ZrO(SO4) (space group Pnma) by DFT (r2SCAN) -> ΔE_hull 4 meV/atom, cohesive energy of the solid 5.67 eV per atom, density 2.99 g cm⁻³
SrCa3Ni (space group Pmn21) by r2SCAN+rVV10 -> Sr 4d projected DOS at the Fermi level (states/eV per Sr atom) 0.70, Ca 3d projected DOS at the Fermi level (states/eV per Ca atom) 0.37, Ni 3d projected DOS at the Fermi level (states/eV per Ni atom) 0.11
CuMn2CrO6 (space group P1, #1), T/K = 300 by r2SCAN+U -> lattice heat conductivity 12 W/(m K), lattice thermal conductivity without isotope scattering 12 W/(m K), lattice thermal conductivity of a polycrystal with 100 nm grains 7.3 W/(m K), phonon thermal diffusivity Dph 3.8 mm²/s, constant-volume heat capacity 3.17 MJ/(m³ K), heat-capacity-weighted anharmonic phonon linewidth as a percentage of frequency 1.2
Au2SnSb (space group R-3m, #166) by hybrid DFT (HSE06) -> DOS within ~0.2 eV of EF 0.428 states/eV per atom, Fermi velocity averaged over the Fermi surface 10.93 10⁵ m/s
Au3Zn4 (space group R-3m) by DFT (r2SCAN) -> mean atoms-in-molecules (AIM) charge on Au -0.76 e, mean atoms-in-molecules (AIM) charge on Zn 0.57 e
(N2H6)2(N2H5)2(P6O18) (space group P-1) by hybrid DFT (HSE06) -> calculated band gap 6.99 eV
amorphous Si0.87Mg0.13O0.88N0.66 by r2SCAN+rVV10 (remark: a learned potential made the glass) -> isochoric specific heat capacity from harmonic phonons at 500 K 0.976 J g⁻¹ K⁻¹, isochoric specific heat capacity from harmonic phonons at 600 K 1.04 J g⁻¹ K⁻¹
Cd2Zn2S3Se (space group Amm2, #38) by DFT (LDA) -> calculated Eg^dir 0.789 eV
Zr2TiCN2 (space group P3m1, #156), +3.6% shear, axes [0001] and [1-100] by PBEsol+DMFT -> largest screened d-shell local moment in the paramagnetic phase 0.062 μB, highest instantaneous on-site magnetic moment of the d electrons 1.444 μB, QP mass enhancement 1.050
BiFe2Si2O9 (space group P1, #1) by r2SCAN+U+rVV10 shifted to the HSE06 gap -> long-wavelength index of refraction 2.06, high-frequency dielectric constant 4.25, refractive index at a wavelength of 589 nm 2.26, long-wavelength birefringence 0.269, birefringence value (Δn) at λ = 589 nm 0.481, photon energy at which the direct absorption coefficient reaches 1 μm⁻¹ 2.28 eV
Hg2Mg2S3Te (space group Cm, #8) by SevenNet-l3i5 (machine-learned potential) (remark: without LO-TO splitting) -> highest-frequency Γ mode without LO–TO splitting 318 cm⁻¹
C4H5NO3 (space group P212121, #19), at a pressure of 1 GPa by r2SCAN+D3(BJ) -> V/N 8.4 Å³ per atom; vs observed: C4H5NO3 (P212121) at ambient pressure: volume 9.60 Å³/atom (295 K, diffraction)
Sn7GeO16 (space group Immm) by DFT (r2SCAN) -> root mean square displacement (RMSD) of Sn along the crystallographic a axis at 298 K 0.056 Å, u_rms(Sn) along b at 298 K 0.057 Å, u_rms,∥c(Sn, 298 K) 0.047 Å, root mean square displacement (RMSD) of Ge along the crystallographic a axis at 298 K 0.062 Å, u_rms(Ge) along b at 298 K 0.057 Å, u_rms,∥c(Ge, 298 K) 0.049 Å
magnesium tetraphosphide (space group P-1, #2), Pb substitutional on P (Pb_P) (4-fold site), on 1 of 24 sublattice sites by DFT (LDA) (remark: doubtful) -> net spin magnetisation per cell 0.185 μB, max. atomic spin moment ms 0.036 μB
Sc3MgN (space group Pm) by DFT (r2SCAN) -> single-crystal elastic constant C11 156 GPa, single-crystal elastic constant C12 62.7 GPa, single-crystal elastic constant C13 23.7 GPa, single-crystal elastic constant C22 153 GPa, single-crystal elastic constant C23 24.8 GPa, single-crystal elastic constant C33 146 GPa
Hg2PdF4 (space group Immm, #71) by DFT (r2SCAN) -> electronic band gap at the r2SCAN level without SOC 1.67 eV